[DFT (r2SCAN)] Zn4InGaO7 (P63/mmc), +3% uniaxial strain along [1-100]: lattice constant a = 3.343 Å, lattice constant c = 32.58 Å, density = 6.009 g/cm³, mean distance to the nearest neighbour = 1.969 Å, shortest distance from Zn to its first shell of neighbours = 1.956 Å, longest distance from Zn to its first shell of neighbours = 2.004 Å [observed: unstrained Zn4InGaO7 ((1,4)-type, P63/mmc): a = 3.284, c = 32.89 Å]
[r2SCAN+rVV10] SnZnS₂, freestanding sheet, two monolayers in the same orientation, sulfur above sulfur: lattice constant a = 3.789 Å, mean distance to the nearest neighbour = 2.429 Å, height between the outermost atoms = 12.37 Å, spacing of the two layers' centres = 7.789 Å
[DFT (r2SCAN)] Ir2S3 (Pbcn): lattice constant a = 8.502 Å, lattice constant b = 6.027 Å, lattice constant c = 6.167 Å, density = 10.10 g/cm³, mean distance to the nearest neighbour = 2.329 Å, shortest distance between two atoms = 2.313 Å [observed: density 10.2 g/cm³ (orthorhombic, 298 K)]
[DFT (r2SCAN)] Hf3AlN (Cmcm), Bi substituting for Hf (15-fold site), 1 in 18: lattice constant a = 3.336 Å, lattice constant b = 11.48 Å, lattice constant c = 8.834 Å, mean distance from the doped site to its 2 nearest neighbours = 2.797 Å, change in volume per atom = 1.794 %
[DFT (PBEsol)] Mn₃Ir₄Ga (Pmmm), -2.4% (001) biaxial strain (remark: doubtful): lattice constant a = 3.479 Å, lattice constant b = 3.756 Å, lattice constant c = 7.874 Å, density = 16.19 g/cm³, mean distance to the nearest neighbour = 2.560 Å, shortest distance from Ga to its first shell of neighbours = 2.560 Å
[DFT (PBEsol)] Co₂Cu₄Al (C2/m): lattice constant a = 10.50 Å, lattice constant b = 2.589 Å, lattice constant c = 6.192 Å, density = 8.371 g/cm³, mean distance to the nearest neighbour = 2.440 Å, β of the conventional cell = 109.9 °
[DFT (r2SCAN)] CsK₄CuO₂Se (P4/mmm), -1.5% uniaxial strain parallel to [001]: lattice constant a = 5.324 Å, lattice constant c = 9.173 Å, density = 2.962 g/cm³, mean distance to the nearest neighbour = 2.499 Å, shortest distance from Cs to its first shell of neighbours = 2.813 Å, longest distance from Cs to its first shell of neighbours = 2.813 Å
[r2SCAN+rVV10] Ba₆Al₄(B₆O₁₃)(B₆O₁₄)(BO₃)₂ (P-1): lattice constant a = 6.994 Å, lattice constant b = 13.835 Å, lattice constant c = 14.700 Å, cell angle α = 86.36 degrees, cell angle β = 89.05 degrees, cell angle γ = 83.25 degrees
[DFT (PBEsol)] stannite-type copper manganese tin sulfide: lattice constant a = 5.418 Å, lattice constant c = 10.69 Å, density = 4.542 g/cm³, mean distance to the nearest neighbour = 2.306 Å, shortest distance from Cu to its first shell of neighbours = 2.274 Å, longest distance from Cu to its first shell of neighbours = 2.274 Å [observed: a = 5.52, c = 10.812 Å (295 K, powder XRD), density 4.343 g/cm³ (tetragonal, X-ray density)]
[r2SCAN+rVV10] Cs2NaBiCl6 (Fm-3m): lattice constant a = 10.767 Å [observed: a = 10.839 Å (cubic double perovskite, single crystal, 300 K, X-ray diffraction)]
[DFT (r2SCAN)] MgScZr2 (Pmm2): lattice constant a = 3.244 Å, lattice constant b = 4.412 Å, lattice constant c = 6.542 Å, density = 4.465 g/cm³, mean distance to the nearest neighbour = 3.122 Å
[DFT (r2SCAN)] Co₃Si (P6₃/mmc), Cd_Co, site fraction 1/18: lattice constant a = 4.966 Å, lattice constant c = 3.961 Å, mean distance from the doped site to its 12 nearest neighbours = 2.553 Å, change in volume per atom = 4.012 %
[hybrid DFT (HSE06)] LiRuF₆ (P312), +1.2% (0001) biaxial strain: lattice constant a = 5.013 Å, lattice constant c = 4.634 Å, density = 3.655 g/cm³, mean distance to the nearest neighbour = 1.888 Å, shortest distance from Ru to its first shell of neighbours = 1.856 Å, longest distance from Ru to its first shell of neighbours = 1.856 Å
[DFT (r2SCAN)] Mg₂ScAs₂ (P-3m1): lattice constant a = 4.241 Å, lattice constant c = 6.670 Å, density = 3.890 g/cm³, mean distance to the nearest neighbour = 2.645 Å, mean distance from Mg to its 4 nearest neighbours = 2.621 Å
[DFT (r2SCAN)] SnGe₄Se₅ (C2/m), -1% uniaxial strain parallel to [100]: lattice constant a = 13.26 Å, lattice constant b = 4.041 Å, lattice constant c = 9.896 Å, density = 5.776 g/cm³, mean distance to the nearest neighbour = 2.764 Å, shortest distance from Se to its first shell of neighbours = 2.718 Å
[DFT (r2SCAN)] zinc-blende cadmium telluride: lattice constant a = 6.558 Å, density = 5.653 g/cm³, mean distance to the nearest neighbour = 2.840 Å, shortest distance from Cd to its first shell of neighbours = 2.840 Å, longest distance from Cd to its first shell of neighbours = 2.840 Å [observed: a = 6.482 Å (zinc blende), density 5.86 g/cm³ (cubic)]
[DFT-LDA] Ba₂TbNbO₆ (I4/m): lattice constant a = 5.871 Å, lattice constant c = 8.423 Å [observed: a = 5.984, c = 8.482 Å (diffraction)]
[DFT (r2SCAN)] Mg3BN3 (P4/mmm): lattice constant a = 3.077 Å, lattice constant c = 7.846 Å, density = 2.811 g/cm³, mean distance to the nearest neighbour = 1.749 Å, shortest distance from Mg to its first shell of neighbours = 2.016 Å, longest distance from Mg to its first shell of neighbours = 2.248 Å [observed: Mg3BN3 (tetragonal, high-pressure phase): density 2.8 g/cm³ (calculated from lattice parameters)]
[DFT (r2SCAN)] chalcopyrite zinc silicon phosphide (I-42d), Rh_Si, doped with 12.5% rhodium: lattice constant a = 5.380 Å, lattice constant c = 10.43 Å, mean distance from the doped site to its 4 nearest neighbours = 2.263 Å, change in volume per atom = 0.054 %
[DFT (r2SCAN)] Ga₅P₂As₂Sb (C2), In_Ga (next to 2 As and 2 P), site fraction 1/15: lattice constant a = 12.72 Å, lattice constant b = 5.702 Å, lattice constant c = 8.995 Å, mean distance from the doped site to its 4 nearest neighbours = 2.579 Å, change in volume per atom = 1.606 %
[r2SCAN+D3(BJ)] WSSe (P-6m2), +0.5% biaxial strain in the (0001) plane: lattice constant a = 3.247 Å, lattice constant c = 12.72 Å, density = 8.430 g/cm³, mean distance to the nearest neighbour = 2.472 Å, shortest distance from W to its first shell of neighbours = 2.423 Å, longest distance from W to its first shell of neighbours = 2.521 Å
[DFT (r2SCAN)] SnSi₂Ge₃ (Cmc2₁): lattice constant a = 4.030 Å, lattice constant b = 21.08 Å, lattice constant c = 6.651 Å, density = 4.616 g/cm³, mean distance to the nearest neighbour = 2.431 Å, shortest distance between two atoms other than H = 2.376 Å
[DFT (r2SCAN)] RbOs₂O₆ (Fd-3m): lattice constant a = 10.113 Å [observed: a = 10.114 Å (β-pyrochlore)]
[hybrid DFT (HSE06)] LaAlTeSe (Pm): lattice constant a = 4.369 Å, lattice constant b = 12.90 Å, lattice constant c = 6.128 Å, density = 5.717 g/cm³, mean distance to the nearest neighbour = 2.733 Å, β of the conventional cell = 110.0 °
[SCAN] erbium disilicide (P6/mmm): lattice constant a = 4.024 Å, lattice constant c = 3.892 Å [observed: a = 3.799, c = 4.09 Å (hexagonal, AlB2 type, Si-deficient, also given as ErSi1.7)]
[DFT (r2SCAN)] BeAl₂SiN₄ (I-42m): lattice constant a = 4.220 Å, lattice constant c = 8.446 Å, density = 3.247 g/cm³, mean distance to the nearest neighbour = 1.793 Å
[DFT (PBEsol)] manganese diboride (P6/mmm): lattice constant a = 2.991 Å, lattice constant c = 2.896 Å, density = 5.667 g/cm³, mean distance to the nearest neighbour = 1.902 Å [observed: a = 3.008 Å (C32), density 5.37 g/cm³ (X-ray density)]
[DFT (r2SCAN)] phi-Mn₃Al₁₀, Co_Mn, site fraction 1/6: lattice constant a = 7.494 Å, lattice constant c = 7.789 Å, mean distance from the doped site to its 12 nearest neighbours = 2.607 Å, change in volume per atom = -0.969 %
[DFT (r2SCAN)] MgCd3Zn2O6 (Pm): lattice constant a = 5.856 Å, lattice constant b = 3.374 Å, lattice constant c = 8.447 Å
[DFT (r2SCAN)] Cu₆V₂S₄TeSe₃ (Cm): lattice constant a = 13.31 Å, lattice constant b = 7.974 Å, lattice constant c = 7.651 Å, density = 4.819 g/cm³, mean distance to the nearest neighbour = 2.279 Å, β of the conventional cell = 124.1 °
[DFT (r2SCAN)] CrRh2Pb (I4/mmm): lattice constant a = 4.167 Å, lattice constant c = 7.347 Å, density = 12.11 g/cm³, mean distance to the nearest neighbour = 2.777 Å, shortest distance from Cr to its first shell of neighbours = 2.777 Å, longest distance from Cr to its first shell of neighbours = 2.946 Å
[DFT (r2SCAN)] TaW₄Cr₄ (I4/mmm), at 12 GPa: lattice constant a = 9.031 Å, lattice constant c = 3.015 Å, density = 15.18 g/cm³, mean distance to the nearest neighbour = 2.565 Å, shortest distance from Cr to its first shell of neighbours = 2.534 Å, longest distance from Cr to its first shell of neighbours = 3.075 Å